DFT results

Q: What does r2SCAN+U give for K2Co(SeO4)2·2H2O (space group P-1)?
A: The antiferromagnetic ordering temperature is 3.4 K, the T_ord (mean field) is 13 K, the T_CW is -13 K, the magnon band width is 2.3 meV, the maximum spin-wave velocity is 1.9 km s⁻¹ and the spin-wave velocity along the slowest direction is 0.14 km s⁻¹.

Q: What does r2SCAN+U give for monoclinic Mg2CrNb2O8 (magnesium chromium niobium oxide) (space group #15)?
A: The antiferromagnetic ordering temperature is 13 K, the T_ord (mean field) is 75 K, the T_CW is -83 K, the magnon band width is 9.2 meV and the maximum spin-wave velocity is 2.9 km s⁻¹.

Q: What does DFT (r2SCAN) give for trigonal Rh-Cu compound RhCu2 (space group #164)?
A: The antiferromagnetic ordering temperature is 132 K, the T_ord (mean field) is 170 K, the T_CW is 161 K and the magnon band width is 310 meV.

Task: estimate the r2SCAN+U result for SrCoAs2O7 (space group P21/c).
Answer: antiferromagnetic ordering temperature 3.4 K, T_ord (mean field) 5.4 K, T_CW -1.2 K, magnon band width 1.3 meV, maximum spin-wave velocity 0.39 km s⁻¹ and spin-wave velocity along the slowest direction 0.18 km s⁻¹

Task: estimate the DFT (r2SCAN) result for tetragonal CaFeAgP (calcium iron silver phosphide) (space group #129) (remark: With all its spins parallel, the crystal lies 80 meV per spin above this order in r2SCAN, which is far less than in the model. So its spins don't follow the model, and none of these values can be relied on).
Answer: antiferromagnetic ordering temperature 419 K, T_ord (mean field) 694 K, T_CW -773 K, magnon band width 359 meV and maximum spin-wave velocity 100 km s⁻¹

When Ca2Fe2O5 (Pnma) is measured, the Néel temperature is 730 K (orthorhombic) and the Curie-Weiss temperature is -615 K.
Q: What does DFT (r2SCAN) give for Ca2Fe2O5 (space group Pnma)?
A: The antiferromagnetic ordering temperature is 699 K, the T_ord (mean field) is 1030 K, the T_CW is -1000 K, the magnon band width is 122 meV, the maximum spin-wave velocity is 40 km s⁻¹ and the spin-wave velocity along the slowest direction is 32 km s⁻¹.

Q: What does r2SCAN+U give for triclinic CuIn2GeO6 (space group #1)?
A: The antiferromagnetic ordering temperature is 3.7 K, the T_ord (mean field) is 4.8 K, the T_CW is -0.59 K, the magnon band width is 3.2 meV, the maximum spin-wave velocity is 1.2 km s⁻¹ and the spin-wave velocity along the slowest direction is 0.53 km s⁻¹.

Q: What does r2SCAN+U give for maricite NaCoPO4?
A: The antiferromagnetic ordering temperature is 14 K, the T_ord (mean field) is 18 K, the T_CW is -18 K, the magnon band width is 3.3 meV, the maximum spin-wave velocity is 1.9 km s⁻¹ and the spin-wave velocity along the slowest direction is 1.6 km s⁻¹.

In the lab, V2O3 (Cr2O3 type, R-3c) shows a Néel temperature of 170 K. In the lab, V2O3 (R-3c) shows a Curie-Weiss temperature of -600 K (metallic state).
Task: estimate the r2SCAN+U result for triclinic V2O3 (vanadium oxide) (space group #2).
Answer: antiferromagnetic ordering temperature 115 K, T_ord (mean field) 193 K, T_CW 13 K, magnon band width 72 meV, maximum spin-wave velocity 6.8 km s⁻¹ and spin-wave velocity along the slowest direction 1.3 km s⁻¹

Q: What does r2SCAN+U give for beta-NaVO(PO4)?
A: The antiferromagnetic ordering temperature is 7.0 K, the T_ord (mean field) is 12 K, the T_CW is -3.2 K, the magnon band width is 8.7 meV, the maximum spin-wave velocity is 1.7 km s⁻¹ and the spin-wave velocity along the slowest direction is 1.4 km s⁻¹.

Q: What does r2SCAN+U+rVV10 give for triclinic BeFe2Br8 (beryllium iron bromide) (space group #1)?
A: The antiferromagnetic ordering temperature is 17 K, the T_ord (mean field) is 27 K, the T_CW is -51 K and the magnon band width is 3.6 meV.

Task: estimate the r2SCAN+U result for monoclinic CrB2O4 (space group #15).
Answer: antiferromagnetic ordering temperature 36 K, T_ord (mean field) 244 K, T_CW -241 K, magnon band width 32 meV, maximum spin-wave velocity 10 km s⁻¹ and spin-wave velocity along the slowest direction 0.89 km s⁻¹

Measurements on CuSeO3 (P21/c) find a Néel temperature of 8 K (by magnetic susceptibility, on a single crystal).
Task: estimate the r2SCAN+U+rVV10 result for monoclinic CuSeO3 (space group #12).
Answer: antiferromagnetic ordering temperature 23 K, T_ord (mean field) 63 K, T_CW -55 K, magnon band width 43 meV and maximum spin-wave velocity 12 km s⁻¹

Task: estimate the r2SCAN+U result for monoclinic CaLa2Cr2Ti2O12 (space group #5).
Answer: antiferromagnetic ordering temperature 54 K, T_ord (mean field) 71 K, T_CW -46 K, magnon band width 21 meV, maximum spin-wave velocity 8.9 km s⁻¹ and spin-wave velocity along the slowest direction 6.5 km s⁻¹

Task: estimate the r2SCAN+U+rVV10 result for rhombohedral RbMnBr2Cl (space group #166).
Answer: antiferromagnetic ordering temperature 49 K, T_ord (mean field) 98 K, T_CW -113 K, magnon band width 11 meV, maximum spin-wave velocity 4.4 km s⁻¹ and spin-wave velocity along the slowest direction 2.6 km s⁻¹

Task: estimate the r2SCAN+U result for tetragonal GaGeMoO6 (space group #102).
Answer: antiferromagnetic ordering temperature 41 K, T_ord (mean field) 53 K, T_CW -54 K, magnon band width 28 meV, maximum spin-wave velocity 19 km s⁻¹ and spin-wave velocity along the slowest direction 9.5 km s⁻¹

Q: What does DFT (r2SCAN) give for trigonal Rb2RhF6 (rubidium rhodium fluoride) (space group #164)?
A: The antiferromagnetic ordering temperature is 3.9 K, the T_ord (mean field) is 8.2 K, the T_CW is -6.0 K, the magnon band width is 4.5 meV, the maximum spin-wave velocity is 2.7 km s⁻¹ and the spin-wave velocity along the slowest direction is 0.93 km s⁻¹.

Task: estimate the r2SCAN+U result for monoclinic TlCoF5 (thallium cobalt fluoride) (space group #15).
Answer: antiferromagnetic ordering temperature 15 K, T_ord (mean field) 44 K, T_CW -45 K, magnon band width 7.7 meV, maximum spin-wave velocity 4.2 km s⁻¹ and spin-wave velocity along the slowest direction 1.1 km s⁻¹

Q: What does DFT (r2SCAN) give for CaAg(SO4)2 (space group P-1)?
A: The antiferromagnetic ordering temperature is 14 K, the T_ord (mean field) is 97 K, the T_CW is -97 K, the magnon band width is 50 meV and the maximum spin-wave velocity is 39 km s⁻¹.

Q: What does r2SCAN+U+rVV10 give for monoclinic MnFe2Cl8 (manganese iron chloride) (space group #12)?
A: The antiferromagnetic ordering temperature is 100 K, the T_ord (mean field) is 222 K, the T_CW is -230 K, the magnon band width is 30 meV, the maximum spin-wave velocity is 8.6 km s⁻¹ and the spin-wave velocity along the slowest direction is 2.9 km s⁻¹.

Task: estimate the r2SCAN+U result for monoclinic Cu3Ti2Ta2O12 (copper titanium tantalum oxide) (space group #12).
Answer: antiferromagnetic ordering temperature 19 K, T_ord (mean field) 24 K, T_CW -12 K, magnon band width 17 meV, maximum spin-wave velocity 6.2 km s⁻¹ and spin-wave velocity along the slowest direction 3.8 km s⁻¹

Q: What does r2SCAN+U+rVV10 give for monoclinic NaTl2VCl6 (sodium thallium vanadium chloride) (space group #12)?
A: The antiferromagnetic ordering temperature is 2.2 K, the T_ord (mean field) is 4.0 K, the T_CW is -5.8 K, the magnon band width is 1.3 meV and the maximum spin-wave velocity is 0.95 km s⁻¹.

Task: estimate the r2SCAN+rVV10 result for tetragonal K2TcBrCl5 (space group #107).
Answer: antiferromagnetic ordering temperature 17 K, T_ord (mean field) 31 K, T_CW -78 K, magnon band width 9.4 meV, maximum spin-wave velocity 7.1 km s⁻¹ and spin-wave velocity along the slowest direction 1.9 km s⁻¹

Q: What does r2SCAN+U give for CoAs2Te2O10 (space group P-1)?
A: The antiferromagnetic ordering temperature is 12 K, the T_ord (mean field) is 22 K, the T_CW is -21 K, the magnon band width is 3.9 meV, the maximum spin-wave velocity is 3.2 km s⁻¹ and the spin-wave velocity along the slowest direction is 0.51 km s⁻¹.